DFT results

[PET-OMAD-S (machine-learned potential)] LiRuIn2 (Fm-3m, cubic): minimum optical phonon frequency ω_min at the Γ point (imaginary modes negative) = 145.6 cm⁻¹, mean coefficient of linear thermal expansion at T = 300 K = 12.94 ×10⁻⁶ K⁻¹, macroscopic Grüneisen parameter at 300 K = 1.747, heat capacity at constant pressure (300 K) = 94.36 J/(mol K), absolute entropy at 298.15 K = 135.28 J/(mol K)
[PET-OMAD-S (machine-learned potential)] alpha-Zr (P63/mmc): minimum optical phonon frequency ω_min at the Γ point (imaginary modes negative) = 66.16 cm⁻¹, mean coefficient of linear thermal expansion at T = 300 K = 6.705 ×10⁻⁶ K⁻¹, macroscopic Grüneisen parameter at 300 K = 0.981, heat capacity at constant pressure (300 K) = 24.28 J/(mol K), absolute entropy at 298.15 K = 39.32 J/(mol K) [experiment: linear thermal expansion coefficient 5.8 10⁻⁶/K (α (hexagonal)), Grüneisen parameter 0.92 (hexagonal), heat capacity 25.2 J/(mol K) (273 to 373 K), standard entropy 39 J/(mol K) (298.15 K, evaluated compilation)]
[PET-OMAD-S (machine-learned potential)] ZrWC2 (P-6m2, hexagonal): minimum optical phonon frequency ω_min at the Γ point (imaginary modes negative) = 152.8 cm⁻¹, mean coefficient of linear thermal expansion at T = 300 K = 5.622 ×10⁻⁶ K⁻¹, α⊥c(300 K) = 4.095 ×10⁻⁶ K⁻¹, CTE ∥ c at 300 K = 8.675 ×10⁻⁶ K⁻¹, macroscopic Grüneisen parameter at 300 K = 1.789, heat capacity at constant pressure (300 K) = 72.44 J/(mol K)
[GGA-PBEsol] ordered Al0.75Ga0.25N (P-4m2, tetragonal): minimum optical phonon frequency ω_min at the Γ point (imaginary modes negative) = 181.6 cm⁻¹, mean coefficient of linear thermal expansion at T = 300 K = 3.280 ×10⁻⁶ K⁻¹, macroscopic Grüneisen parameter at 300 K = 0.792, heat capacity at constant pressure (300 K) = 31.88 J/(mol K), absolute entropy at 298.15 K = 23.66 J/(mol K)
[GGA-PBEsol] BaSn (Cmcm, orthorhombic): minimum optical phonon frequency ω_min at the Γ point (imaginary modes negative) = 58.03 cm⁻¹, mean coefficient of linear thermal expansion at T = 300 K = 14.18 ×10⁻⁶ K⁻¹, macroscopic Grüneisen parameter at 300 K = 1.234, heat capacity at constant pressure (300 K) = 50.54 J/(mol K), absolute entropy at 298.15 K = 100.26 J/(mol K)
[PET-OMAD-S (machine-learned potential)] BeHgS2 (P-4m2, tetragonal): minimum optical phonon frequency ω_min at the Γ point (imaginary modes negative) = 65.57 cm⁻¹, mean coefficient of linear thermal expansion at T = 300 K = 6.984 ×10⁻⁶ K⁻¹, macroscopic Grüneisen parameter at 300 K = 0.832, heat capacity at constant pressure (300 K) = 85.60 J/(mol K), absolute entropy at 298.15 K = 116.44 J/(mol K)
[GGA-PBEsol] AlBNAs (R3m, rhombohedral): minimum optical phonon frequency ω_min at the Γ point (imaginary modes negative) = 151.8 cm⁻¹, mean coefficient of linear thermal expansion at T = 300 K = 3.959 ×10⁻⁶ K⁻¹, α⊥c(300 K) = 4.354 ×10⁻⁶ K⁻¹, CTE ∥ c at 300 K = 3.171 ×10⁻⁶ K⁻¹, macroscopic Grüneisen parameter at 300 K = 0.805, heat capacity at constant pressure (300 K) = 67.48 J/(mol K)
[PET-OMAD-S (machine-learned potential)] ordered InP0.75As0.25 (P-43m, cubic): minimum optical phonon frequency ω_min at the Γ point (imaginary modes negative) = 59.97 cm⁻¹, mean coefficient of linear thermal expansion at T = 300 K = 4.638 ×10⁻⁶ K⁻¹, macroscopic Grüneisen parameter at 300 K = 0.592, heat capacity at constant pressure (300 K) = 45.94 J/(mol K), absolute entropy at 298.15 K = 67.66 J/(mol K)
[PET-OMAD-S (machine-learned potential)] Ga2AlSb3 (P3m1): minimum optical phonon frequency ω_min at the Γ point (imaginary modes negative) = 40.67 cm⁻¹, mean coefficient of linear thermal expansion at T = 300 K = 5.969 ×10⁻⁶ K⁻¹, α⊥c(300 K) = 6.468 ×10⁻⁶ K⁻¹, CTE ∥ c at 300 K = 4.973 ×10⁻⁶ K⁻¹, macroscopic Grüneisen parameter at 300 K = 0.638, heat capacity at constant pressure (300 K) = 141.36 J/(mol K)
[GGA-PBEsol] AlB2-type TiB2 (P6/mmm), at 7.5 GPa: minimum optical phonon frequency ω_min at the Γ point (imaginary modes negative) = 545.6 cm⁻¹, mean coefficient of linear thermal expansion at T = 300 K = 4.080 ×10⁻⁶ K⁻¹, α⊥c(300 K) = 3.074 ×10⁻⁶ K⁻¹, CTE ∥ c at 300 K = 6.093 ×10⁻⁶ K⁻¹, macroscopic Grüneisen parameter at 300 K = 1.246, heat capacity at constant pressure (300 K) = 42.42 J/(mol K) [experiment: TiB2 (P6/mmm) at ambient pressure: linear thermal expansion coefficient 8.1 10⁻⁶/K (commercial ceramic), linear thermal expansion coefficient 6.63 10⁻⁶/K (polycrystal, in the basal plane, 298 to 1023 K, high-temperature X-ray diffraction), heat capacity 10.58 cal/(mol K) (298 K); TiB2 (hexagonal, P6/mmm) at ambient pressure: linear thermal expansion coefficient 8.6 10⁻⁶/K (along c, 298 to 1273 K)]
[PET-OMAD-S (machine-learned potential)] wurtzite CuI (P63mc, hexagonal): minimum optical phonon frequency ω_min at the Γ point (imaginary modes negative) = 38.85 cm⁻¹, mean coefficient of linear thermal expansion at T = 300 K = 13.23 ×10⁻⁶ K⁻¹, α⊥c(300 K) = 15.34 ×10⁻⁶ K⁻¹, CTE ∥ c at 300 K = 9.000 ×10⁻⁶ K⁻¹, macroscopic Grüneisen parameter at 300 K = 1.260, heat capacity at constant pressure (300 K) = 49.30 J/(mol K) [experiment: CuI (F-43m): linear thermal expansion coefficient 19.2 10⁻⁶/K, heat capacity 54.1 J/(mol K) (298 K)]
[PET-OMAD-S (machine-learned potential)] hcp Ru (P63/mmc), at 9 GPa: minimum optical phonon frequency ω_min at the Γ point (imaginary modes negative) = 215.5 cm⁻¹, mean coefficient of linear thermal expansion at T = 300 K = 5.227 ×10⁻⁶ K⁻¹, α⊥c(300 K) = 3.947 ×10⁻⁶ K⁻¹, CTE ∥ c at 300 K = 7.786 ×10⁻⁶ K⁻¹, macroscopic Grüneisen parameter at 300 K = 1.948, heat capacity at constant pressure (300 K) = 22.95 J/(mol K) [experiment: Ru (P63/mmc) at ambient pressure: linear thermal expansion coefficient 6.7 10⁻⁶/K (polycrystal, 273 to 373 K), linear thermal expansion coefficient 8.6 10⁻⁶/K (along c, 293 K); Ru (cph, P63/mmc) at ambient pressure: heat capacity 23.3 J/(mol K) (273 K); Ru (hcp, P63/mmc) at ambient pressure: linear thermal expansion coefficient 6.7 10⁻⁶/K (in the basal plane, 300 K)]